Computed values

## VZnB4C16N16 (P-3m1, #164)
r²SCAN+rVV10 results
maximum magnetic moment on an individual atom: 1.89 Bohr magnetons
saturation magnetic polarisation J_s: 0.00 T
min(E_non-FM) − E_FM: -7 meV per magnetic atom

## stibivanite-2O (VSb2O5)
r²SCAN+U results
maximum magnetic moment on an individual atom: 0.69 Bohr magnetons
saturation magnetic polarisation J_s: 0.00 T
min(E_non-FM) − E_FM: -3 meV per magnetic atom

## Li2Y2FeS5 (P-1)
r2SCAN results
maximum magnetic moment on an individual atom: 3.06 Bohr magnetons
saturation magnetic polarisation J_s: 0.00 T
magnitude of the spin polarization at the Fermi level: 0.00 %
min(E_non-FM) − E_FM: -171 meV per magnetic atom

## Li5Ti10VO20 (I-4)
r2SCAN results
maximum magnetic moment on an individual atom: 1.76 Bohr magnetons
saturation magnetic polarisation J_s: 0.00 T
magnitude of the spin polarization at the Fermi level: 0.00 %
min(E_non-FM) − E_FM: -37 meV per magnetic atom

## lanthanum nickel manganite (La2NiMnO6) (P-1, #2)
r²SCAN+U results
maximum magnetic moment on an individual atom: 2.58 Bohr magnetons
saturation magnetic polarisation J_s: 0.16 T
min(E_non-FM) − E_FM: -46 meV per magnetic atom
lab value: La2NiMnO6 (cation-ordered double perovskite, P21/c): saturation moment per atom = 0.45 μB (powder, 5 K, magnetometry); La2NiMnO6 (double perovskite): ordered moment = 3 μB (ceramic, for Mn, neutron diffraction)

## cobalt thorium chloride CoThCl6 (P21/c, #14)
r²SCAN+U results
remark: the magnetic order is undecided
maximum magnetic moment on an individual atom: 2.69 Bohr magnetons
saturation magnetic polarisation J_s: 0.16 T
min(E_non-FM) − E_FM: 0.0 meV per magnetic atom

## strontium copper nickel oxide Sr6CuNi4O15 (C2, #5)
r2SCAN results
maximum magnetic moment on an individual atom: 0.61 Bohr magnetons
saturation magnetic polarisation J_s: 0.00 T
min(E_non-FM) − E_FM: -3 meV per magnetic atom

## barium titanium oxide BaTi2O4 (Amm2, #38)
r²SCAN+U results
maximum magnetic moment on an individual atom: 0.67 Bohr magnetons
saturation magnetic polarisation J_s: 0.00 T
min(E_non-FM) − E_FM: -48 meV per magnetic atom

## Na4MgFe3(PO4)4 (P-1)
r²SCAN+U results
remark: the magnetic order is undecided
maximum magnetic moment on an individual atom: 3.45 Bohr magnetons
saturation magnetic polarisation J_s: 0.15 T
min(E_non-FM) − E_FM: -2 meV per magnetic atom

## molybdenum pentoxide (Mo2O5) (P-1, #2)
r²SCAN+U results
maximum magnetic moment on an individual atom: 1.50 Bohr magnetons
saturation magnetic polarisation J_s: 0.00 T
min(E_non-FM) − E_FM: -5 meV per magnetic atom

## intermetallic NaSc26Bi13 (I4/mmm, #139)
r²SCAN+rVV10 results
remark: the magnetic order is undecided
maximum magnetic moment on an individual atom: 0.70 Bohr magnetons
saturation magnetic polarisation J_s: 0.12 T
magnitude of the spin polarization at the Fermi level: 20 %
min(E_non-FM) − E_FM: 0.0 meV per magnetic atom

## bismuth iron chromium oxide (Bi2FeCrO6) (R3, #146)
r2SCAN results
maximum magnetic moment on an individual atom: 3.82 Bohr magnetons
saturation magnetic polarisation J_s: 0.19 T
min(E_non-FM) − E_FM: -58 meV per magnetic atom

## Gd3WO9B (P63, #173)
r2SCAN results
remark: the magnetic order is undecided
maximum magnetic moment on an individual atom: 6.86 Bohr magnetons
saturation magnetic polarisation J_s: 0.48 T
min(E_non-FM) − E_FM: 0.0 meV per magnetic atom
lab value: ordered moment = 7 μB (for Gd, 0.4 K, SQUID magnetometry)

## rhombohedral bismuth ferrite (R3c, #161)
r²SCAN+U+rVV10 results
maximum magnetic moment on an individual atom: 3.89 Bohr magnetons
saturation magnetic polarisation J_s: 0.00 T
min(E_non-FM) − E_FM: -218 meV per magnetic atom
lab value: ordered moment = 3.8 μB (for Fe, approximate); BiFeO3 (rhombohedral, R3c): saturation magnetisation = 0.00616 T (film, weak ferromagnetism, from M-H loop)

## manganese gallium sulfide Mn2Ga2S5 (P-3m1, #164)
r²SCAN+rVV10 results
maximum magnetic moment on an individual atom: 4.26 Bohr magnetons
saturation magnetic polarisation J_s: 0.00 T
min(E_non-FM) − E_FM: -61 meV per magnetic atom

## cobalt manganese oxide CoMnO4 (Pmc21, #26)
r²SCAN+U+rVV10 results
maximum magnetic moment on an individual atom: 2.67 Bohr magnetons
saturation magnetic polarisation J_s: 0.76 T
min(E_non-FM) − E_FM: 1 meV per magnetic atom